Compound	Space group	System	observed	Method	Result
orthorhombic ZnCa2O3	Immm	-	-	TM	electron effective mass m* 0.34 m_e
cubic GeV4Te4S4	F-43m	-	-	r2SCAN	centre of gravity of the occupied Te 5s states with respect to the top of the valence band -11.29 eV; per-atom electron population of the occupied Te(5p) states 4.3; centre of gravity of the occupied Te 5p states with respect to the top of the valence band -2.83 eV; per-atom electron population of the occupied S(3p) states 4.5; centre of gravity of the occupied S 3p states with respect to the top of the valence band -3.39 eV
BiSbTeSe2	R3m	-	BiSbTeSe2 (tetradymite solid solution, R-3m): band gap 0.3 eV (77 K, scanning tunneling spectroscopy)	HSE06	calculated Eg (direct) 0.58 eV
trigonal CaSr2Sb2	P-3m1	-	-	r2SCAN+rVV10 shifted to the HSE06 gap	refractive index extrapolated to infinite wavelength 2.98; high-frequency dielectric constant 8.90; refractive index n (λ = 589 nm) 3.58; long-wavelength birefringence 0.093; double refraction for 589 nm light 0.085; optical absorption edge at 1 μm⁻¹ (direct transitions only) 1.49 eV
tetragonal Ti2Zr2GeSi	P4mm	-	-	SOGGA	lowest optical phonon frequency at Γ (imaginary shown as negative) 133.3 1/cm
tetragonal Al3CuZr12	P4/mmm	-	-	r2SCAN	reflectivity at 450 nm 56 %; reflectivity at 550 nm 56 %; reflectivity at 633 nm 59 %; reflectivity at 650 nm 60 %
In2SnTe	Pmma	-	-	r2SCAN	bulk modulus K 34 GPa
orthorhombic AlZn3Hf2	Pmm2	-	-	r2SCAN	C11 201 GPa; C12 79.5 GPa; C13 78.5 GPa; C22 238 GPa; C23 59.0 GPa; C33 241 GPa
tetragonal InPd3La2Si4	P-4m2	point defect Ag(Pd) (5-fold site), 1 in every 12 substituted	-	MS-PBEl	near-Fermi-level density of states (DOS, window half-width ≈ 0.4 eV) 0.319 states/eV per atom
tetragonal Y5SiSe4	I4/m	-	-	r2SCAN	Vzz(Si) 1.45 ×10²¹ V/m²; electric field gradient asymmetry η at the silicon nucleus 0.00; Vzz(Se) 1.95 ×10²¹ V/m²; electric field gradient asymmetry η at the selenium nucleus 0.44
tetragonal InRb2Br5	I4mm	-	-	HSE06	calculated electronic band gap 3.50 eV
tetragonal WMnZn2N4	I-42m	-	-	r2SCAN	C11 209 GPa; C12 122 GPa; C13 128 GPa; C33 207 GPa; C44 77.7 GPa; C66 79.0 GPa